Calculated properties

[HSEsol] SnZnTe₂, nanosheet, two layers, parallel, Te over a hollow: calculated minimum vertical band gap = 1.113 eV
[rSCAN] omeiite (OsAs₂): calculated minimum vertical band gap = 1.082 eV
[HSE06@PBE] galena (lead(II) sulfide), (001) surface, 8.8 Å film: calculated minimum vertical band gap = 1.404 eV [experiment: bulk PbS (rocksalt, Fm-3m): smallest direct gap = 0.41 eV (300 K, direct)]
[DFT-PBE] ScBN₂ (Cm): calculated minimum vertical band gap = 1.076 eV
[HSE06@PBE] BiSbTe₃ (R3m), nanosheet, 1 layer: calculated minimum vertical band gap = 1.395 eV
[rSCAN] HgZn₂SeTe₂ (I-4m2): calculated minimum vertical band gap = 0.667 eV
[DFT (LDA)] rhombohedral LAO, at 9 GPa: calculated minimum vertical band gap = 3.749 eV [experiment: LaAlO3 (R-3c) at ambient pressure: band gap = 5.6 eV (single crystal, optical measurement)]
[GW (G0W0@PBEsol)] cubic perovskite STO, on the lattice of CaTiO3: calculated minimum vertical band gap = 3.849 eV [experiment: unstrained SrTiO3 (cubic perovskite, Pm-3m): smallest direct gap = 3.75 eV]
[PBE0@PBE] BiSbSe₃, nanosheet: calculated minimum vertical band gap = 2.053 eV
[GW (G0W0@PBEsol)] wurtzite ZnS (P63mc), at 8 GPa: calculated minimum vertical band gap = 3.813 eV [experiment: ZnS (2H, P63mc) at ambient pressure: band gap = 3.91 eV (2 K, gap at Gamma)]
[PBE+D3(BJ)] ordered Ge₀.₅Si₀.₅C (P-6m2), -0.75% biaxial strain in the (0001) plane: calculated minimum vertical band gap = 1.593 eV
[GW (G0W0@PBE)] hawleyite (cadmium sulphide), +3.6% uniaxial strain along [111], other dimensions held: calculated minimum vertical band gap = 1.764 eV [experiment: unstrained CdS (sphalerite, F-43m): band gap = 2.42 eV (298 K)]
[HSE06@PBE] hafnium orthosilicate (Cmmm), -2.4% biaxial strain in the (100) plane: calculated minimum vertical band gap = 3.591 eV
[GFN1-xTB (tight binding)] B₃N₂P (I-4m2), -2% biaxial strain in the (100) plane: calculated minimum vertical band gap = 3.751 eV
[HSE06@PBE] zinc-blende ZnO: calculated minimum vertical band gap = 2.445 eV [experiment: band gap = 3.27 eV (zinc blende)]
[HSE06@PBE] Sr₂CaF₆(11-20) surface (P-3m1), 7.9 Å film: calculated minimum vertical band gap = 7.611 eV